Calculated properties

GGA-PBEsol run on Ca3SnF2 (space group Cmcm), +1.6% biaxial strain in the (001) plane, other dimensions held finished: frequency of the lowest Γ-point optical mode (negative values denote imaginary frequencies) = 51.67 1/cm
HSE run on Sr₂HfO₄ (strontium hafnium oxide) (space group Pbam, no. 55) finished: longest O–X distance (X = first-shell neighbor) = 2.164 Å
r²SCAN run on NiIr₂ intermetallic (space group P3̄m1, no. 164) finished: density of states within about 0.2 eV of the Fermi energy = 1.182 states/eV per atom, Fermi velocity averaged over the Fermi surface = 4.267 10⁵ m/s, VRH shear modulus G = 177.9 GPa, aggregate Young's modulus Y (VRH) = 451.3 GPa, elastic stiffness coefficient c11 = 608.1 GPa, elastic stiffness coefficient c12 = 214.1 GPa
r²SCAN with HSE06 band edges run on CdGa₄As₄S (space group R3m, no. 160), sulfur vacancy (VS), in the growth that favours it most finished: ΔEf(q = +2) with the Fermi energy at the VBM = 1.24 eV, ΔEf(q = +1) with the Fermi energy at the VBM = 1.67 eV, ΔEf(q = 0) with the Fermi energy at the VBM = 1.14 eV, ΔEf(q = -1) with the Fermi energy at the VBM = 2.23 eV, ΔEf(q = -2) with the Fermi energy at the VBM = 3.55 eV
r²SCAN run on Li₂Pt₃B (lithium platinum boride) (space group P4₃32, no. 212) finished: bandgap calculated with spin–orbit coupling (SOC) = 0.00 eV; vs experimental value: band gap = 0 eV (a metal, no gap)
r²SCAN+rVV10 run on Cs₅NpS₆ (cesium neptunium sulfide) (space group C2/m, no. 12) finished: ΔEf = -1.3 eV atom⁻¹
HSE run on cubic Y₂O₃ (space group Ia3̄, no. 206), hafnium-for-yttrium substitution (HfY) (remark: shallow levels aren't counted) finished: q_max (most positive stable charge) = 1 e, lowest stable charge state = -1 e
r²SCAN + spin-orbit coupling run on Bi₂MgTe₄ (bismuth magnesium telluride) (space group R3̄m, no. 166), hole-type charge carriers (remark: The undoped crystal's own electrons and holes change the coefficient by 10 μV/K or more up to 10¹⁸ per cm³ at 300 K, up to 10¹⁹ at 600 K and up to 10²⁰ at 900 K, and the second set's often at heavier doping and lower temperature too. Those values, of which some even have their sign reversed, hang on the gap, and on giving electrons and holes the same relaxation time. r2SCAN usually makes a gap too narrow. HSE06 gives these bands a gap of 0.16 eV) finished: thermopower S with 1e+18 carriers/cm³ at 900 K = -61 μV K⁻¹, thermopower S with 1e+20 carriers/cm³ at 900 K = 176 μV K⁻¹, thermopower S with 1e+21 carriers/cm³ at 900 K = 128 μV K⁻¹
r²SCAN + spin-orbit coupling run on Se₂S (space group C2, no. 5) finished: valence-band spin splitting = 16 meV, VB spin-splitting coefficient α = 0.35 eV Å, energy separation of the spin-split conduction bands = 4 meV
MS0 run on InGa₅P₄As₂ (space group P3m1, no. 156) finished: hole effective mass (harmonic mean over directions) = 0.244 m0
r²SCAN on a learned potential's paths run on YPt₂B (yttrium platinum boride) (space group P6₂22, no. 180), migration of the platinum vacancy, path: the easiest that leads in all three directions finished: migration energy for three-dimensional diffusion = 2.94 eV
r²SCAN run on K₃SnF₇ (potassium tin fluoride) (space group Cm, no. 8), 119Sn Mössbauer resonance finished: isomer shift at Sn nuclei (CaSnO₃ or SnO₂ standard) = -0.32 mm/s, Mössbauer quadrupole splitting of tin = -0.23 mm/s, main component Vzz of the EFG tensor at Sn = 2.56 ×10²¹ V/m², EFG asymmetry parameter η at the Sn site = 0.74
PET-OMAD-S (machine-learned potential) run on Ti₃Cu₂ intermetallic (space group I4/mmm, no. 139), at 4 GPa (remark: without LO-TO splitting) finished: highest-frequency Γ mode without LO–TO splitting = 297 1/cm
r²SCAN run on BaPt₃P (barium platinum phosphide) (space group P4/nmm, no. 129) finished: ħω_p = 3.57 eV, square root of the mean-square Fermi velocity = 4.52 ×10⁵ m/s, product of resistivity and mean free path = 19.2 ×10⁻¹⁶ Ω m², ħω_p,min = 3.49 eV, largest principal plasma frequency = 3.74 eV, best-axis ρλ = 15.9 ×10⁻¹⁶ Ω m²
r²SCAN+rVV10 run on Pm-3m LuMg(100) on I41/a BaWO4(001) finished: shortest distance across the interface = 2.09 Å, dipole-induced potential shift at the interface = 1.01 eV
r²SCAN+U run on LiCoPO₄ (space group Pnma, no. 62) finished: hull distance = 0.0 meV per atom, calculated density = 3.77 g/cc